Simulation summary

As measured, bulk InLiS2 (Pna21) has a band gap of 3.59 eV (298 K).
Q: What does HSE06 give for beta-NaFeO2-type InLiS2(1 0 0) (film 10.3 angstroms in thickness)?
A: The theoretical minimum vertical band gap is 2.811 eV.

Q: What does HSE06 give for Sc4C3 (I-43d)?
A: The theoretical minimum vertical band gap is 1.037 eV.

Q: What does HSE06 give for Cd4Zn4Se7Te (Pmm2) (+4.5% shear strain between [001] and [100])?
A: The theoretical minimum vertical band gap is 1.564 eV, the energy relative to the unstrained structure is 4.853 meV atom⁻¹ and the shearing stress is 1.286 GPa.

Q: What does HSE12s give for AsBiLi6 (P-6m2)?
A: The theoretical minimum vertical band gap is 1.618 eV and the hole effective mass (harmonic mean over directions) is 0.317 m0.

Q: What does optB88-vdW give for GaN6Sc2Y3 (P4/mmm)?
A: The theoretical minimum vertical band gap is 0.306 eV.

Task: estimate the DD-r2SCANH result for AlAs6Ga5 (P3m1).
Answer: theoretical minimum vertical band gap 1.514 eV

Task: estimate the HSE06 result for O2P2S3Sr2 (C2/m).
Answer: theoretical minimum vertical band gap 1.848 eV

Task: estimate the r2SCAN+rVV10 result for Ag2GeMgS4 (P-42m) (in the unit cell of MgAg2SnS4).
Answer: theoretical minimum vertical band gap 0.971 eV

Q: What does QSGW give for Sc3AlN4 (Pm-3m) (at 20 GPa)?
A: The theoretical minimum vertical band gap is 1.315 eV.

Task: estimate the HSE06+D3(BJ) result for CS2 (Cmce) (under 1.5 GPa).
Answer: theoretical minimum vertical band gap 3.468 eV

In experiments on unstrained Cu2HgSe4Sn (tetragonal, I-42m), the band gap is 0.17 eV.
Q: What does HSE06 give for stannite-type Cu2HgSe4Sn (biaxial ε_∥ = -1%, (001) plane)?
A: The theoretical minimum vertical band gap is 0.329 eV.

Q: What does B1WC give for C6H18AlCl3N2 (Pnma) (+2% [100] uniaxial strain)?
A: The theoretical minimum vertical band gap is 7.364 eV.

Task: estimate the HSE06 result for Al5PSb4 (I-4) (under 1.5 GPa).
Answer: theoretical minimum vertical band gap 2.119 eV and hole effective mass (harmonic mean over directions) 0.260 m0

When SSeW (alloy, P63/mmc) is measured, the optical gap is 1.77 eV (1 layer, micro-photoluminescence peak).
Task: estimate the HSE06+D3 result for SSeW (P3m1) (biaxial ε_∥ = +1.5%, (0001) plane).
Answer: theoretical minimum vertical band gap 0.962 eV, hole effective mass (harmonic mean over directions) 0.747 m0, energy relative to the unstrained structure 7.180 meV atom⁻¹ and mean in-plane stress σ_∥ (positive = tensile) 4.032 GPa

Task: estimate the PBEsol result for SrCu2SiSe2Te2 (C2).
Answer: theoretical minimum vertical band gap 0.886 eV

Q: What does HSE06 give for BiPRb2Sn2 (P3m1) (remark: doubtful: the gap is so narrow that the bands may be crossed or inverted)?
A: The theoretical minimum vertical band gap is 0.052 eV.

Q: What does RS-DDH give for Br4Ge (I-42m) (under 6 GPa)?
A: The theoretical minimum vertical band gap is 4.338 eV.

Task: estimate the Hartree-Fock result for O7P4Se (P-1) (under 4 GPa).
Answer: theoretical minimum vertical band gap 11.01 eV

Experiment gives unstrained BeSe (zincblende, F-43m) a smallest direct gap of 5.5 eV (direct gap at zone centre).
Task: estimate the evGW0@r2SCAN result for B3 BeSe (+2.4% (111) biaxial strain, out-of-plane dimension fixed).
Answer: theoretical minimum vertical band gap 5.617 eV

Q: What does evGW0@r2SCAN give for C4H12I4N2 (P-1)?
A: The theoretical minimum vertical band gap is 4.255 eV.

In the lab, AlP (F-43m) shows a smallest direct gap of 3.62 eV (zincblende, 300 K, excitonic gap, photoluminescence).
Q: What does GW (G0W0@PBE) give for zinc-blende AlP (F-43m)?
A: The theoretical minimum vertical band gap is 4.150 eV.

Task: estimate the r2SCAN0 result for SrAuO2 (C2/m).
Answer: theoretical minimum vertical band gap 4.149 eV

Task: estimate the HSE06 result for Bi12SnO20 (I23) (-2.4% uniaxial strain along [111]).
Answer: theoretical minimum vertical band gap 4.028 eV, energy relative to the unstrained structure 1.983 meV atom⁻¹ and uniaxial normal stress (compression negative) -1.628 GPa

Task: estimate the HSE06@PBE result for Mg3Se2Te (I-4m2).
Answer: theoretical minimum vertical band gap 2.935 eV

Task: estimate the HSE06+D3 result for CdMgO4Sn2 (Pmm2).
Answer: theoretical minimum vertical band gap 0.934 eV and median photon energy of the optical transitions 4.450 eV

Task: estimate the r2SCAN+SOC result for GaLiSSe (I2_12_12_1).
Answer: theoretical minimum vertical band gap 3.096 eV

Q: What does HSE06 give for AgHg2InSe4 (I-42m) (-2% biaxial strain in the (001) plane)?
A: The theoretical minimum vertical band gap is 0.401 eV, the energy relative to the unstrained structure is 3.806 meV atom⁻¹ and the mean in-plane stress σ_∥ (positive = tensile) is -1.052 GPa.

Q: What does DD-r2SCANH+SOC give for KLaO6Sn2 (C2/m) (in the unit cell of KLaTi2O6)?
A: The theoretical minimum vertical band gap is 6.267 eV.

Task: estimate the HSE06 result for ScAl3N4 (Pm) (+2% biaxial strain in the (100) plane).
Answer: theoretical minimum vertical band gap 4.600 eV

Q: What does HSE06 give for Ga2AlPAs2 (I-4m2) (at 1 GPa)?
A: The theoretical minimum vertical band gap is 2.254 eV.

Q: What does HSE06 give for BaLiSe3Y (Cmcm)?
A: The theoretical minimum vertical band gap is 2.525 eV.

Q: What does HSE06 give for GeS2 (Fdd2) (under +1.5% shear between [001] and [010])?
A: The theoretical minimum vertical band gap is 3.714 eV.